Computed values

When Si2O6S in C2/m is calculated with r²SCAN+rVV10, the calculated Eg^dir is 5.80 eV. When OsK5O6 in C2/m is calculated with HSE06, the calculated Eg^dir is 1.49 eV. We ran HSE06 on LuScB2O6 in R-3 and found that its calculated Eg^dir is 6.59 eV. We ran r²SCAN+rVV10 on ordered HfSe0.5S1.5 in P-3m1 and found that its calculated Eg^dir is 1.21 eV and its calculated energy gap including spin-orbit interaction is 0.98 eV. When weberite manganese pyroantimonate is calculated with HSE06, the calculated Eg^dir is 2.22 eV and the calculated energy gap including spin-orbit interaction is 1.87 eV. We ran HSE06 on C16H10CdN4O4S2 in P-1 and found that its calculated Eg^dir is 3.69 eV and its calculated energy gap including spin-orbit interaction is 3.69 eV. When hexagonal LiBH4 in P63mc is calculated with HSE06, the calculated Eg^dir is 8.49 eV and the calculated energy gap including spin-orbit interaction is 8.13 eV. We ran HSE06 on Ca2BeN2 in P21/c and found that its calculated Eg^dir is 3.44 eV. We ran HSE06 on Cs2NaCrCl6 in Fm-3m and found that its calculated Eg^dir is 3.87 eV. We ran HSE06 on Eu2PbI6 in R-3m and found that its calculated Eg^dir is 2.25 eV. When PrLaCs2Se4 in P2/m is calculated with r²SCAN+rVV10 (remark: 4f levels left out), the calculated Eg^dir is 2.27 eV. When Cu2PmBS4 in P3121 is calculated with HSE06 (remark: 4f levels left out), the calculated Eg^dir is 2.01 eV. We ran HSE06 on Sn5O6 in P21/c and found that its calculated Eg^dir is 2.25 eV, its calculated energy gap including spin-orbit interaction is 2.12 eV and its calculated minimum direct band gap with spin-orbit coupling is 2.24 eV. When MoAgCsBr6 in C2 is calculated with r²SCAN+U+rVV10, the calculated Eg^dir is 0.49 eV. When CaNiO(AsO4) in P212121 is calculated with HSE06, the calculated Eg^dir is 2.20 eV. When ScCuBaS3 in Cmcm is calculated with HSE06, the calculated Eg^dir is 1.99 eV. Experimentally, it has an optical gap of 2.06 eV (at an unstated temperature, by diffuse reflectance, on a powder). When MoK3H8 in I-42m is calculated with HSE06, the calculated Eg^dir is 3.11 eV. When CuV2O10P2 in P21/c is calculated with HSE06, the calculated Eg^dir is 2.77 eV. When Zn2SiSe4 in I-4 is calculated with r²SCAN+rVV10, the calculated Eg^dir is 2.29 eV. We ran HSE06 on SrMnP2O8 in P-3 and found that its calculated Eg^dir is 3.56 eV. We ran HSE06 on ordered In2Se0.5S2.5 in P3m1 and found that its calculated Eg^dir is 2.17 eV and its calculated energy gap including spin-orbit interaction is 2.06 eV. We ran HSE06 on CuBa2LiP2 in P-6m2 and found that its calculated Eg^dir is 1.19 eV and its calculated energy gap including spin-orbit interaction is 0.98 eV. When FeAgGeO4 in I-4 is calculated with r²SCAN+U, the calculated Eg^dir is 2.34 eV. We ran HSE06 on Na2HgGeS4 in Pmn21 and found that its calculated Eg^dir is 2.48 eV.